Task: estimate the r²SCAN result for GaSb, doped with 10^19.65 cm⁻³ Be, grown at 700 °C with anion share 0.73.
Answer: log10 of the hole concentration in cm⁻³ 19.65, E$_A$ − E$_V$ 0.00997 eV and supersaturation (μ − μ$_{sat}$) -0.498 eV

Experimentally, KCoF3 (Pm-3m) has an ordered moment of 3.3 μB (perovskite, for Co).
Q: What does WC give for perovskite KCoF$_3$?
A: The maximum spin magnetic moment on a single atom is 2.511 μ_B.

Task: estimate the r²SCAN+U+rVV10 result for I8 Mn1 Mo2 in C2/m, No. 12 (remark: the magnetic order is undecided).
Answer: net magnetization 0.00 μB per atom

Q: What does PBEsol give for ScYGaN3 in P3m1?
A: The lowest zone-center optical phonon frequency (negative if imaginary) is 94.24 cm-1, the mean high-frequency relative permittivity is 9.759 and the static refractive index n(0) averaged over directions is 3.124.

Task: estimate the PBE result for Hg3 Na5 in P6$_3$/mcm, No. 193.
Answer: E$_f$ -0.21 eV/atom

Q: What does r2SCAN give for Li1 Na1 S2 Zn1 in P3m1, No. 156?
A: The hole effective mass in the heaviest direction is 6.62 m0, the energy separation between the highest and second-highest valence bands at the VBM k-point is 0.00 eV, the minimum same-k energy spacing from the lowest conduction band to the next near the conduction band minimum is 3.00 eV, the smallest energy separation to the next band among states near the valence band maximum is 0.00 eV, the abs(E$_c$↑ − E$_c$↓) is 0.00 eV and the absolute VBM offset between spin channels is 0.00 eV.

Q: What does PBEsol give for Pb2SnSe2Te in I4/mmm?
A: The E$_f$ is -0.44 eV/atom.

Task: estimate the r2SCAN result for a (123)-oriented surface of scheelite SmVO$_4$.
Answer: surface energy γ 1.08 J/m2

Q: What does r²SCAN, for the best-conducting or the mean polarisation give for Ba1 Ga2 In2 in I4/mmm, No. 139?
A: The lowest plasmon resonance energy (max-conductivity or avg. polarization) is 11.37 eV.

Measurements on unstrained Sn (Fd-3m) find a volume of 34.19 Å³/atom (diffraction).
Task: estimate the PBE result for α-Sn in Fd-3m (-1% uniaxial strain along [111]).
Answer: volume 37.1 Å³ per atom

Q: What does PBE+D3(BJ) give for a two-dimensional (2D) nanosheet of Hf1 Se6 Sn2 in C2/m, No. 12 (1 layer)?
A: The cleavage energy E$_{cl}$ is 0.36 J/m2.

Q: What does r2SCAN give for B11 C3 Li2 in Cm, No. 8?
A: The mass density is 2.50 g/cm^3, the energy of cohesion is 5.98 eV/atom and the D(E$_F$) is 0.096 per eV per atom.